Calculated properties

| Crystal | Space group | System | Functional | Remark | Result | experiment |
|---|---|---|---|---|---|---|
| trigonal TiNbGe | P3m1, No. 156 | - | PET-MAD-S 1.6 (machine-learned potential) | doubtful: it relaxed to a cell whose proportions differ from the given one's by over 8% | wavenumber of the lowest-lying optical phonon at the Brillouin zone centre (negative if imaginary) 153.4 cm^-1 | - |
| cubic RuWNiAl | F-43m, No. 216 | - | DFT-PBEsol | - | wavenumber of the lowest-lying optical phonon at the Brillouin zone centre (negative if imaginary) 155.2 cm^-1 | - |
| anatase TiO2 | I41/amd | -1% biaxial strain in the (001) plane | DFT-PBEsol | - | wavenumber of the lowest-lying optical phonon at the Brillouin zone centre (negative if imaginary) 154.7 cm^-1; average κL at 300 K 9.363 W/(m K); κ_lat ⊥ c at 300 K 11.22 W/(m K); c-axis lattice thermal conductivity at 300 K 5.653 W/(m K); mean phonon thermal conductivity κph at 300 K, excluding phonon-isotope scattering 9.394 W/(m K) | TiO2 (I41/amd): thermal conductivity = 13.9 W/(m K) (film, 345 nm, in the basal plane, 295 K, beam-offset time-domain thermoreflectance), thermal conductivity = 4.3 W/(m K) (film, 345 nm, along c, 295 K, time-domain thermoreflectance); TiO2 (anatase, I41/amd): thermal conductivity = 5.7 W/(m K) (300 nm polycrystalline sputtered film, through-thickness, electrical conductivity below 3 S/m, pulsed light heating thermoreflectance) |
| hexagonal close-packed Lu | - | under an applied pressure of 4 GPa | DFT-PBE | - | wavenumber of the lowest-lying optical phonon at the Brillouin zone centre (negative if imaginary) 75.36 cm^-1 | - |
| delafossite CuInO2 | R-3m | - | DFT-PBEsol | - | wavenumber of the lowest-lying optical phonon at the Brillouin zone centre (negative if imaginary) 122.5 cm^-1; κ_lat ⊥ c at 300 K 22.65 W/(m K) | - |
| hexagonal Ni3PdIn2 | P-6m2, No. 187 | - | DFT-PBEsol | - | wavenumber of the lowest-lying optical phonon at the Brillouin zone centre (negative if imaginary) 11.06 cm^-1; ρph(300 K) in the ab plane 45.35 uOhm cm; c-axis resistivity due to electron-phonon scattering at 300 K 64.36 uOhm cm; dimensionless electron–phonon coupling λel-ph 0.554; electronic mean free path at T = 300 K 2.842 nm | - |
| cubic TiF2 | Fm-3m, No. 225 | - | PET-OMat-S (machine-learned potential) | - | wavenumber of the lowest-lying optical phonon at the Brillouin zone centre (negative if imaginary) 283.3 cm^-1 | - |
| monoclinic YLaSi2O7 | C2, No. 5 | - | DFT-PBEsol | - | wavenumber of the lowest-lying optical phonon at the Brillouin zone centre (negative if imaginary) 67.03 cm^-1 | - |
| orthorhombic Ge3Si5 | Cmm2, No. 35 | +1.6% axial strain in the [010] direction | MACE-MPA-0 (machine-learned potential) | - | wavenumber of the lowest-lying optical phonon at the Brillouin zone centre (negative if imaginary) 106.8 cm^-1 | - |
| tetragonal PdO | P4_2/mmc, No. 131 | - | DFT-PBE | - | wavenumber of the lowest-lying optical phonon at the Brillouin zone centre (negative if imaginary) 148.2 cm^-1 | - |
| trigonal ZnSiN2 | P3m1, No. 156 | - | PET-OMAD-S+D3(BJ) (machine-learned potential) | - | wavenumber of the lowest-lying optical phonon at the Brillouin zone centre (negative if imaginary) 172.8 cm^-1 | - |
| B3 AlSb | - | -1.6% axial strain in the [110] direction | DFT-r2SCAN | - | wavenumber of the lowest-lying optical phonon at the Brillouin zone centre (negative if imaginary) 314.6 cm^-1; average electronic part of the relative permittivity 10.17 | unstrained AlSb (cubic, F-43m): electronic permittivity = 10.24 |
| cubic RhGa3 | Pm-3m, No. 221 | - | PET-OMAD-S (machine-learned potential) | - | wavenumber of the lowest-lying optical phonon at the Brillouin zone centre (negative if imaginary) -29.70 cm^-1 | - |
| tetragonal RuIr | P4/mmm, No. 123 | at the lattice parameters of NbIr | DFT-PBEsol | - | wavenumber of the lowest-lying optical phonon at the Brillouin zone centre (negative if imaginary) 90.30 cm^-1 | - |
| tetragonal Zn2HgSeTe2 | I-4m2, No. 119 | - | PET-OMAD-S (machine-learned potential) | - | wavenumber of the lowest-lying optical phonon at the Brillouin zone centre (negative if imaginary) 29.53 cm^-1; average κL at 300 K 1.423 W/(m K); κ_lat ⊥ c at 300 K 1.717 W/(m K); mean phonon thermal conductivity κph at 300 K, excluding phonon-isotope scattering 1.438 W/(m K) | - |
| Pd2AuAgSn | P3m1 | - | PET-MAD-S 1.6 (machine-learned potential) | - | wavenumber of the lowest-lying optical phonon at the Brillouin zone centre (negative if imaginary) 65.66 cm^-1 | - |
| hexagonal NiAg3 | P-6m2, No. 187 | - | DFT-PBEsol | - | wavenumber of the lowest-lying optical phonon at the Brillouin zone centre (negative if imaginary) 52.88 cm^-1 | - |
| LiNbCl3 | P63/mmc | - | SevenNet-l3i5 (machine-learned potential) | - | wavenumber of the lowest-lying optical phonon at the Brillouin zone centre (negative if imaginary) -128.0 cm^-1 | - |
| trigonal CaHfS3 | P3m1, No. 156 | at the lattice parameters of SrHfS3 | DFT-PBE | - | wavenumber of the lowest-lying optical phonon at the Brillouin zone centre (negative if imaginary) 88.77 cm^-1 | - |
| hcp Cd | P63/mmc | at 4 GPa | PBE+D4 | - | wavenumber of the lowest-lying optical phonon at the Brillouin zone centre (negative if imaginary) 50.42 cm^-1 | - |
| CaAl2Si2-type BaCd2As2 | - | - | DFT-PBEsol | - | wavenumber of the lowest-lying optical phonon at the Brillouin zone centre (negative if imaginary) 54.57 cm^-1; average κL at 300 K 3.341 W/(m K); κ_lat ⊥ c at 300 K 3.815 W/(m K); mean phonon thermal conductivity κph at 300 K, excluding phonon-isotope scattering 3.371 W/(m K) | thermal conductivity = 2.83 W/(m K) (polycrystal, 295 K, laser flash) |
| hexagonal close-packed Y | - | under biaxial strain of +1% in the (0001) plane | AM05 | - | wavenumber of the lowest-lying optical phonon at the Brillouin zone centre (negative if imaginary) 92.79 cm^-1 | - |
| vacancy-ordered double perovskite Cs2TeI6 | - | under an applied pressure of 1 GPa | DFT-r2SCAN | - | wavenumber of the lowest-lying optical phonon at the Brillouin zone centre (negative if imaginary) 16.68 cm^-1 | - |
| CuRh | P-3m1 | - | DFT-r2SCAN | - | wavenumber of the lowest-lying optical phonon at the Brillouin zone centre (negative if imaginary) 79.54 cm^-1 | - |
| antiperovskite K3OI | - | - | DFT-PBEsol | - | wavenumber of the lowest-lying optical phonon at the Brillouin zone centre (negative if imaginary) 67.53 cm^-1; average κL at 300 K 0.729 W/(m K); mean phonon thermal conductivity κph at 300 K, excluding phonon-isotope scattering 0.731 W/(m K) | - |
| Ni2In-type Mg2Sn | - | - | PET-OMAD-S (machine-learned potential) | - | wavenumber of the lowest-lying optical phonon at the Brillouin zone centre (negative if imaginary) 56.03 cm^-1 | - |
| WNbCSi | Pmm2 | - | DFT-PBEsol | - | wavenumber of the lowest-lying optical phonon at the Brillouin zone centre (negative if imaginary) 105.2 cm^-1 | - |
| cubic CdF2 | - | at the lattice parameters of CaF2 | DFT-PBEsol | - | wavenumber of the lowest-lying optical phonon at the Brillouin zone centre (negative if imaginary) 199.8 cm^-1 | - |
| cubic PdAl2 | Fm-3m, No. 225 | - | PET-MAD-S 1.6 (machine-learned potential) | - | wavenumber of the lowest-lying optical phonon at the Brillouin zone centre (negative if imaginary) 233.2 cm^-1 | - |
| ZrTi2VSi4 | Pmm2 | - | DFT-PBEsol | - | wavenumber of the lowest-lying optical phonon at the Brillouin zone centre (negative if imaginary) 93.10 cm^-1 | - |
| MgCuSn | F-43m | - | DFT (LDA) | - | wavenumber of the lowest-lying optical phonon at the Brillouin zone centre (negative if imaginary) 170.2 cm^-1 | - |
| LiI | P63mc | - | DFT-PBEsol | - | wavenumber of the lowest-lying optical phonon at the Brillouin zone centre (negative if imaginary) 29.07 cm^-1 | - |